Calculated properties

| Formula | Space group | System | measured | Functional | Remark | Result |
|---|---|---|---|---|---|---|
| Al5AuLa | P4/mmm, #123 | - | - | r2SCAN | - | PDOS(E_F) of lanthanum 5d orbitals per eV per atom of La 0.33; PDOS(E_F) of lanthanum 4f orbitals per eV per atom of La 0.14; PDOS(E_F) of gold 5d orbitals per eV per atom of Au 0.071; PDOS(E_F) of aluminum 3p orbitals per eV per atom of Al 0.19 |
| CdHg2ZnS4 | P3m1 | - | - | vdW-DF-cx | doubtful: the gap is so narrow that the bands may be crossed or inverted | calculated E_gap 0.08 eV |
| non-crystalline Bi23.7Al12.5Ta2.7O61.1 | - | - | - | r2SCAN+rVV10 | a learned potential made the glass | ρ 7.26 g/cm³ |
| AsPO5 | C2/c | - | - | HSE06 | - | clamped-ion dielectric permittivity ε(∞) 3.16; n 1.78; optical anisotropy Δn 0.064; electronic zero-frequency reflectivity R(0) 0.078; electronic contribution to the polarizability 7.43 Å³ per formula unit |
| Ni2Pt3Co2 | R3m, #160 | - | - | PET-OMat-S (machine-learned potential) | - | elastic stiffness constant C44 65.66 GPa; Poisson's ratio (Hill) 0.319 |
| Fr2NiCl6 | Fm-3m | (110) surface, 7.3 Å film | - | r2SCAN | - | surface energy per unit area 0.13 J/m^2 |
| In15Sc4Y | P4/mmm, #123 | - | - | r2SCAN | - | mean atoms-in-molecules (AIM) basin volume for Y 17.1 Å³; mean atoms-in-molecules (AIM) basin volume for Sc 13.3 Å³; mean atoms-in-molecules (AIM) basin volume for In 26.0 Å³ |
| ZrRu2Si | Fm-3m, #225 | - | - | HSE06+SOC | - | S_undoped(600 K) with DOS scattering 713 μV K⁻¹; S_undoped(900 K) with DOS scattering 472 μV K⁻¹ |
| Pt3MnNb2 | Cmmm, #65 | - | - | r2SCAN+SOC | - | Nb orbital moment for magnetization along the c axis -0.008 μB |
| Ta2V2C3 | C2/m | - | - | r2SCAN | - | unscreened free-carrier plasma energy ħω_p 4.20 eV; minimum unscreened plasma energy over polarizations 3.69 eV; lowest plasmon frequency 23.76 eV; solar energy absorption of an opaque layer 45 %; VLT (10 nm film) 23 %; hyperbolic bandwidth 0.00 eV |
| Ga4Zn | P-42_1c, #114 | - | - | r2SCAN | - | Drude plasma energy ħΩ_p 8.06 eV; v_F,rms 11.1 ×10⁵ m/s; λ × ρ_0 9.07 ×10⁻¹⁶ Ω m²; ω_p,min 5.98 eV; maximum Drude plasma frequency 8.91 eV; ρλ along the most favorable axis 7.59 ×10⁻¹⁶ Ω m² |
| Ni3Te4 | C2/m, #12 | - | - | r2SCAN | - | ε_2 at 0.5 eV excluding the intraband (Drude) term 116; ε_2 at 0.75 eV excluding the intraband (Drude) term 69; ε_2 at 1 eV excluding the intraband (Drude) term 49; ε_2 at 1.25 eV excluding the intraband (Drude) term 33; ε_2 at 1.5 eV excluding the intraband (Drude) term 23; ε_2 at 2 eV excluding the intraband (Drude) term 14 |
| Gd2O3(110) on a MgF2(100) substrate | - | - | - | r2SCAN+rVV10 with HSE06 band edges | 4f levels left out | ΔE_v (Gd2O3 relative to MgF2) 3.83 eV; ΔE_c (Gd2O3 relative to MgF2) -0.406 eV |
| BaLa2MgCo | P4/mmm | - | - | r2SCAN | - | interband ε_2 averaged over 800–2500 nm 36 |
| K2ZrB2O6 | R-3m, #166 | neodymium dopant on a potassium site (Nd_K) | - | r2SCAN with HSE06 band edges | further charges may be stable; 4f levels left out | (2+/1+) CTL above the VBM 4.31 eV; (2+/1+) CTL below the CBM 0.98 eV; (1+/0) CTL above the VBM 4.61 eV; (1+/0) CTL below the CBM 0.68 eV |
| alpha-Sr3P2O8 | R-3m, #166 | oxygen vacancy (V_O), Wyckoff site 18h, x = 0.16, y = 0.84, z = 0.57, growth conditions giving the lowest defect formation energy | - | r2SCAN with HSE06 band edges | further charges may be stable | charge-state +2 formation energy (E_F at the VB maximum) -5.23 eV; charge-state +1 formation energy (E_F at the VB maximum) -1.75 eV; charge-state 0 formation energy (E_F at the VB maximum) 1.01 eV |
| AgRh2La2 | P4/mbm, #127 | - | - | r2SCAN | - | hyperbolic bandwidth 0.00 eV; interband ε_2 averaged over 800–2500 nm 32 |
| MoZr6 | R-3, #148 | - | - | PBEsol | - | E_form 0.02 eV atom⁻¹ |
| Ru3Th7 | P6_3mc, #186 | - | - | r2SCAN | - | modulus of rigidity 23.8 GPa; Young modulus 64.8 GPa; lateral contraction ratio ν 0.36; mass density 11.8 g/cm³; inverse volume compressibility 77.4 GPa; universal anisotropy index (5G_V/G_R + K_V/K_R − 6) 0.08 |
| Ba2Si3O8 | P2_1/c, #14 | nitrogen dopant on an oxygen site (N_O), 4e site at (0.5, 0.65, 0.71), most favorable growth conditions for the defect | - | r2SCAN with HSE06 band edges | - | midgap formation energy 1.67 eV |
| ZrMgO3 | Pnma, #62 | - | - | r2SCAN | - | bulk modulus B_0 175 GPa |
| Cu2SbPS8 | C2, #5 | - | - | HSE06+D3(BJ) | - | bulk modulus B_0 21 GPa |
| SrTeO4 | Pbcn, #60 | - | volume 15.40 Å³/atom (295 K, diffraction) | r2SCAN | - | average volume per atom 15.4 Å³/atom |
| Al2Y | P6_3/mmc, #194 | - | - | r2SCAN | - | minimum anti-site pair energy 3.31 eV |
| AlCrFe2 | P4mm, #99 | - | - | r2SCAN | - | principal EFG component V_zz at the Al site 1.42 ×10²¹ V/m²; Al-site field-gradient asymmetry parameter 0.00; Al quadrupolar coupling constant C_Q (absolute value) 5.04 MHz; highest nuclear quadrupole resonance frequency of aluminum 1.51 MHz |
| antiperovskite InCe3C | - | - | - | r2SCAN | - | logarithmic volume derivative of the magnetic moment 1.18 |
| LaGaIn2O6 | R-3 | - | - | HSE06 | - | lowest zone-center optical phonon frequency (negative if imaginary) 102.7 cm-1 |
| BaGeSiS4 | P21/m | N on S's site, site 4f at 0.29 0.5 0.59 | - | DD-RSH-CAM | - | (1+/1-) CTL above the VBM 1.62 eV; (1+/1-) CTL below the CBM 2.38 eV |
| Cr2NpSi2 | I4/mmm, #139 | - | - | r2SCAN | - | calculated E_gap 0.00 eV |
| GaCu2La | R-3m, #166 | - | - | r2SCAN | metallic, and in good metals electrons carry most of the heat | bulk/shear modulus ratio 2.93; longitudinal sound velocity 4.03 km s⁻¹; v_t 1.95 km s⁻¹; average elastic wave velocity v_m 2.19 km s⁻¹; Debye temperature 243 K; κ_L,min 0.61 W/(m·K) |
| Zn15Ir | P-6m2, #187 | - | - | r2SCAN | - | n(Ir 5d) per atom summed over filled states 8.6; occupied Ir 5d band center relative to the Fermi level -2.71 eV; n(Zn 3d) per atom summed over filled states 10; occupied Zn 3d band center relative to the Fermi level -7.97 eV |
| InAuTi4C2 | P-6m2, #187 | - | - | r2SCAN | - | E_form -0.76 eV atom⁻¹ |